Calculated properties

With DFT (r2SCAN), we obtain for CNbTa [P3m1] (remark: without LO-TO splitting) a highest zone-center phonon frequency of 635 cm-1.
Calculations on Al2GeSiO7 [Cm] with DFT (PBE) (remark: doubtful) yield a hole mass (harmonic mean over directions) of 1.936 m_e.
With AM05, we obtain for rock-salt CaSe [Fm-3m] (-3% biaxial strain in the (001) plane) a theoretical band gap of 1.74 eV. Experimentally, unstrained CaSe (NaCl type, Fm-3m) has a band gap of 3.85 eV (single crystal, 2 K, indirect, X conduction band to Γ valence band).
Calculations on LiS<sub>2</sub>Sb [Pmn2<sub>1</sub>] with hybrid DFT (HSE06) yield a net magnetic moment of 0.00 μB/atom.
With DFT (PBEsol), we obtain for wurtzite CSi (+0.5% biaxial strain in the (10-10) plane) a lattice constant c of 5.073 Å, a density of 3.193 g/cm³, a mean distance to the nearest neighbour of 1.885 Å, a shortest distance from Si to its first shell of neighbours of 1.885 Å, a longest distance from Si to its first shell of neighbours of 1.905 Å and a strain normal to the (10-10) plane of -0.161 %. Experimentally, unstrained CSi (2H (wurtzite), P63mc) has a = 3.08, c = 5.05 Å. Experimentally, unstrained CSi (2H wurtzite, P63mc) has a density of 3.2 g/cm³ (single crystal, X-ray density, X-ray diffraction).
With PBEsol on HSE06 bands + spin-orbit coupling, we obtain for zincblende AlAs [F-43m] (-2.25% biaxial strain in the (001) plane) an electron mobility at 300 K (mean over directions) of 539.4 cm²/(V s), an electron mobility at 300 K (in the strained plane, on average) of 466.9 cm²/(V s), an electron mobility at 300 K (normal to the strained plane) of 684.4 cm²/(V s), a hole mobility at 300 K (mean over directions) of 341.8 cm²/(V s), a hole mobility at 300 K (in the strained plane, on average) of 385.8 cm²/(V s) and a hole mobility at 300 K (normal to the strained plane) of 253.9 cm²/(V s). In experiments on unstrained AlAs (zincblende, F-43m), the electron mobility is 294 cm²/(V s) (300 K, drift mobility) and the hole mobility is 100 cm²/(V s).
Calculations on BiRbS<sub>2</sub> [R-3m] with DFT (PBE) yield a formation energy of -0.79 eV/atom.
Calculations on Li2ThN2 [P-3m1] with DFT (r2SCAN) yield a density of 7.00 g/cm³, an energy above competing phases of -114 meV/atom and a cohesive energy of 4.95 eV/atom. In the lab, Li2ThN2 (P-3) shows a density of 6.98 g/cm³ (X-ray density).
With hybrid DFT (HSE06), we obtain for BBe<sub>2</sub>ClO<sub>5</sub> [C2] a theoretical band gap of 5.30 eV.
With hybrid DFT (HSE06), we obtain for F<sub>6</sub>HgSr<sub>2</sub> [I4/mmm] a theoretical least direct gap of 4.70 eV.
Calculations on a two-dimensional (2D) nanosheet of PbS<sub>2</sub>Sn [Amm2] (1 layer) with DFT-LDA yield a cleavage energy of 0.45 J/m2.
Calculations on PbTiO3 [P4mm] with GW (G₀W₀@PBE) yield a theoretical smallest direct gap of 3.795 eV.
With PET-OMAD-S (machine-learned potential), we obtain for tetragonal rutile O<sub>2</sub>Sn (started as rutile) a volume of 12.2 Å³/atom. In the lab, it shows a volume of 11.92 Å³/atom (diffraction).
With hybrid DFT (HSE06), we obtain for Zr(CO3)F2 [Cmm2] a formation energy of -2.70 eV/atom.
With scattering in proportion to the density of states in r2SCAN with spin-orbit coupling, we obtain for NbSe<sub>4</sub>Tl<sub>3</sub> [I-43m] (temperature: 600, doping: 21) a Seebeck coefficient with 10²¹ electrons per cm³ at 600 K, with scattering in proportion to the density of states of -48 μV/K and a Seebeck coefficient with 10²¹ holes per cm³ at 600 K, with scattering in proportion to the density of states of 78 μV/K.
With DFT (r2SCAN), we obtain for BRh<sub>3</sub>Th [Pm-3m] an energy above competing phases of -30 meV/atom and a states at Fermi level of 0.08 per eV per atom.
With r2SCAN+rVV10, we obtain for Li2AgBiSe3 [P-1] a density of 5.74 g/cm³, an energy above competing phases of 65 meV/atom and a cohesive energy of 3.18 eV/atom.
Calculations on the (010) surface of LiBC5 [Amm2] (11.5 Å film) with DFT (PBEsol) yield a surface ionization energy of 5.25 eV.
With DFT (PBE), we obtain for CsAg2VS4 [I-42m] a density of 4.26 g/cm³, an energy above competing phases of 79 meV/atom and a cohesive energy of 3.56 eV/atom.
With DFT (PBEsol), we obtain for PbMgSeTe [R3m] a lowest optical phonon at the zone centre (negative if imaginary) of 65.52 cm⁻¹.
With PBEsol+DMFT at 600 K, paramagnetic, we obtain for Ba<sub>2</sub>CoO<sub>6</sub>Ru [P-3m1] (double counting: following, kelvin: 600) a gap of the paramagnet by DMFT of 0.9 eV, a paramagnet's largest lasting local moment along one axis by DMFT of 2.3 μB and a largest instantaneous local moment along one axis by DMFT of 2.64 μB.
Calculations on CHfN<sub>2</sub>Zr<sub>2</sub> [P-3m1] with DFT (PBEsol) yield a lowest optical phonon at the zone centre (negative if imaginary) of 114.6 cm⁻¹, a resistivity from phonons at 300 K (in the basal plane) of 12.91 μΩ cm, a resistivity from phonons at 300 K (along c) of 15.85 μΩ cm, an electron-phonon coupling constant λ of 0.571 and an electrons' mean free path at 300 K of 7.136 nm.
With DFT (r2SCAN), we obtain for CoNbS<sub>6</sub>Zr<sub>2</sub> [P6<sub>3</sub>22] a density of 4.62 g/cm³, an energy above competing phases of 96 meV/atom, a cohesive energy of 5.41 eV/atom and a states at Fermi level of 0.11 per eV per atom.
Calculations on rocksalt BaTe (+0.75% uniaxial strain along [110]) with DFT (PBEsol) yield a density of 5.230 g/cm³, a mean distance to the nearest neighbour of 3.473 Å, a shortest distance from Ba to its first shell of neighbours of 3.473 Å, a longest distance from Ba to its first shell of neighbours of 3.480 Å and a mean transverse strain of -0.239 %. Experimentally, unstrained BaTe (Fm-3m) has a density of 5.13 g/cm³ (298 K).